Calculated properties

[DFT-r2SCAN] tetragonal NdBi2O4I [P4/mmm, no. 123]: electric field gradient Vzz at Bi = -17.7 ×10²¹ V/m², Bi quadrupolar asymmetry parameter ηQ = 0.00, magnitude of the Bi quadrupole coupling constant = 180 MHz, frequency of the uppermost Bi NQR line = 30.0 MHz, electric field gradient Vzz at O = 7.50 ×10²¹ V/m², O quadrupolar asymmetry parameter ηQ = 0.81
[r2SCAN+rVV10] GdRh2 [Fd-3m]: ΔEf = -0.7 eV atom⁻¹ [experimental value: formation enthalpy = -196 kJ/mol (by direct synthesis calorimetry)]
[HSEsol] orthorhombic mercuric chloride [Pnma, no. 62]: volume per atom = 28 Å³/atom [experimental value: volume = 27.37 Å³/atom (diffraction)]
[r2SCAN+rVV10] monoclinic CsRb5Br6 [C2/m, no. 12]: elastic constant C11 = 24.7 GPa, elastic constant C12 = 8.2 GPa, elastic constant C13 = 13.1 GPa, elastic constant C22 = 24.6 GPa, elastic constant C23 = 13.0 GPa, elastic constant C33 = 19.7 GPa
[DFT-HSE06] CsLiHgTe2 [Cmme]: computed band gap = 2.5 eV
[DFT-r2SCAN] orthorhombic LaRhS3 [Pnma, no. 62]: electric field gradient Vzz at La = -3.68 ×10²¹ V/m², La quadrupolar asymmetry parameter ηQ = 0.69, magnitude of the La quadrupole coupling constant = 18.3 MHz, frequency of the uppermost La NQR line = 3.73 MHz, electric field gradient Vzz at Rh = -4.27 ×10²¹ V/m², Rh quadrupolar asymmetry parameter ηQ = 0.31
[DFT-PBEsol] Na2PbHgCl6 [R3], -1.5% uniaxial strain along [1-100] (remark: without LO-TO splitting): highest phonon wavenumber at q = 0 (without LO–TO splitting) = 239 cm⁻¹
[r2SCAN+rVV10] hexagonal molybdenum diselenide (0001) covered by rhombohedral Bi2Te2Se(0001): ideal work of separation = 0.264 J/m^2, shortest interatomic distance across the interface = 3.66 angstrom, potential step due to the interface dipole = -0.0486 eV
[DFT-PBEsol] tetragonal Mn6GaSn [P4/mmm, no. 123] (remark: not the ground state; doubtful: the cells may be in different spin or electronic states, so their differences needn't come from the stated change): volume per atom = 13 Å³/atom
[DFT-r2SCAN] rhombohedral magnesium orthotellurate [R-3, no. 148], T/K = 300: size of cubic forces relative to harmonic forces in per cent for classical thermal motion = 13, 4ph percentage of the scattering rate of heat-carrying modes = 5, Wigner coherence term as a percentage of total κL = 7
[N12] rhombohedral CrCo3S6 [R-3, no. 148] (remark: doubtful: it includes the strain energy of another functional's geometry): ΔEf = -0.5 eV atom⁻¹
[HSE06 with spin–orbit coupling] Hg0.375Zn0.625S0.3125Te0.6875/In0.8125Ga0.1875P0.5Sb0.5 heterojunction on a (110) GaSb substrate (remark: this method failed a lab check: barrier for electrons): conduction band lineup (In0.8125Ga0.1875P0.5Sb0.5 measured from Hg0.375Zn0.625S0.3125Te0.6875) = 0.056 eV
[PBE0] o-hafnium oxide [Pca21, no. 29], lanthanum-for-hafnium substitution complexed with a magnesium-for-hafnium substitution (remark: the host may rearrange around La_Hf–Mg_Hf(+2); the host may rearrange around La_Hf(+1); the host may rearrange around Mg_Hf(+1)): binding energy Eb (La_{Hf} (q = +1) + Mg_{Hf} (q = +1) -> (La_{Hf}–Mg_{Hf}) (q = +2), energy released on pairing) = 0.84 eV
[DFT-r2SCAN] rhombohedral LaAl3(BO3)4 [R32, no. 155]: K/G = 2.29, longitudinal wave velocity = 8.74 km/s, sound velocity vT (shear mode) = 4.60 km/s, Debye-averaged speed of sound = 5.14 km/s, Debye temperature = 727 K, amorphous limit of the lattice thermal conductivity = 2.3 W/(m K)
[derived from HSE06 and from an estimate of the branch point (r2SCAN)] rhombohedral BiMgZnInO6 [R3, no. 146]: shifted BPE referenced to the bottom of the conduction band = 1.170 eV
[r2SCAN+rVV10] monoclinic manganese(II) thiocyanate [C2/m, no. 12]: elastic constant C11 = 109 GPa, elastic constant C12 = 13.1 GPa, elastic constant C13 = 8.4 GPa, elastic constant C22 = 33.2 GPa, elastic constant C23 = 12.2 GPa, elastic constant C33 = 25.0 GPa
[DFT-r2SCAN] YNiGa4 [Cmcm]: phonon energy at which the cumulative resistivity at 77 K reaches 50% of its total = 12 meV
[DFT-r2SCAN] tetragonal Li5La5Si4N12 [P-4b2, no. 117]: ΔEf = -1.4 eV atom⁻¹
[DFT-r2SCAN] trigonal InAl2N3 [P-3m1, no. 164], under 6 GPa pressure: lowest optical-branch frequency at the BZ center (negative for an imaginary mode) = 167.6 cm⁻¹, orientation-averaged phonon thermal conductivity at room temperature = 19.69 W/(m K), lattice thermal conductivity κ⊥ (normal to c) at room temperature = 20.96 W/(m K), c-axis component of the lattice thermal conductivity tensor at room temperature = 17.14 W/(m K), mean κ_lat of the monoisotopic crystal at room temperature = 19.71 W/(m K)
[DFT-r2SCAN] hexagonal Pd6Sn2As [P-62m, no. 189]: free-carrier plasma frequency = 4.22 eV, rms band velocity at the Fermi level = 7.57 ×10⁵ m/s, product of electrical resistivity ρ and carrier mean free path λ = 21.9 ×10⁻¹⁶ Ω m², ωp,min = 4.12 eV, largest intraband plasma frequency = 4.26 eV, ρ0λ along the best axis = 21.1 ×10⁻¹⁶ Ω m²
[r2SCAN+rVV10] rhombohedral barium hexafluorostannate (11-20) covered by fcc gold(111) (remark: this method failed a lab check: work of separation): ideal work of separation = 0.367 J/m^2
[r2SCAN+rVV10] rhombohedral TlIrCl6 [R-3m, no. 166]: effective hole mass parallel to the ab plane = 9.1 mₑ, effective mass of holes in the c direction = 1.7 mₑ
[r2SCAN with HSE06 band edges] devitrite (Na2Ca3Si6O16), phosphorus-for-silicon substitution, Wyckoff position 2i (0.29, 0.92, 0.65): (+/−) thermodynamic transition level above the valence band edge = 4.98 eV, (+/−) thermodynamic transition level below the conduction band edge = 1.11 eV
[DFT-r2SCAN] orthorhombic Ba3Pd3Sn [Cmcm, no. 63]: Im ε_inter at ħω = 3 eV = 8.4, Im ε_inter at ħω = 5 eV = 4.1
[DFT-r2SCAN] tetragonal Ca3Cu2O4Cl2 [I4/mmm, no. 139], -1% (100) biaxial strain: c-axis length = 21.22 angstrom, ρ = 4.056 g/cc, average nearest-neighbor distance ⟨dNN⟩ = 2.224 angstrom, minimum first-shell coordination distance d_min of O = 1.906 angstrom, longest O bond length in the first coordination shell = 1.938 angstrom, relative change in the (100) interplanar spacing = 0.653 % [experimental value: unstrained Ca3Cu2O4Cl2 (I4/mmm): c = 21.349 Å (powder)]
[DFT-PBEsol] tetragonal Cs3AuCl2 [I4/mmm, no. 139]: lowest optical-branch frequency at the BZ center (negative for an imaginary mode) = 19.01 cm⁻¹
[DFT-r2SCAN] β-Ga2O3(100) with a beryllium overlayer: interfacial energy = -3.39 J/m^2
[r2SCAN with spin–orbit coupling] monoclinic Mg(ClO3)2·6H2O [P21/c, no. 14]: valence-band spin splitting Δv = 0.00 meV, valence-band spin-splitting coefficient α = 0.00 eV Å, conduction band spin-splitting energy = 0.00 meV, spin-splitting strength α in the conduction band = 0.00 eV Å
[DFT-r2SCAN] tetragonal VNiRhPt [I-4m2, no. 119]: electric field gradient Vzz at V = -0.82 ×10²¹ V/m², magnitude of the V quadrupole coupling constant = 1.03 MHz, frequency of the uppermost V NQR line = 0.221 MHz, electric field gradient Vzz at Ni = -2.42 ×10²¹ V/m², Ni quadrupolar asymmetry parameter ηQ = 0.20
[HSE06 with spin–orbit coupling] orthorhombic Li7Ge2 [Cmmm, no. 65], hole carriers: S at carrier concentration 1e+18 cm⁻³ and T = 600 K = -6 uV/K, S at carrier concentration 1e+19 cm⁻³ and T = 600 K = -6 uV/K, S at carrier concentration 1e+20 cm⁻³ and T = 600 K = -7 uV/K, S at carrier concentration 1e+21 cm⁻³ and T = 600 K = -10 uV/K
[DFT-r2SCAN] Mg3Al2Si3O12 garnet: isotropic shear modulus = 93.8 GPa, elastic stiffness constant C44 = 92.9 GPa, elastic stiffness constant C66 = 92.9 GPa [experimental value: shear modulus = 90 GPa (garnet), C44 = 92 GPa (pyrope, single crystal, 298 K, adiabatic)]
[DFT-r2SCAN] orthorhombic Ag2PaF8 [Fmm2, no. 42]: volume per atom = 15 Å³/atom